| crystal | symmetry | functional | B$_0$ [GPa] | experimental value |
|---|---|---|---|---|
| orthorhombic AgAu$_3$Bi$_4$O$_8$ | Imm2 | MACE-MPA-0 (machine-learned potential) | 50 | - |
| SrWO4 | P4/nbm | r²SCAN | 72 | SrWO4 (scheelite, I41/a): bulk modulus = 63 GPa (powder, ADXRD in diamond-anvil cell) |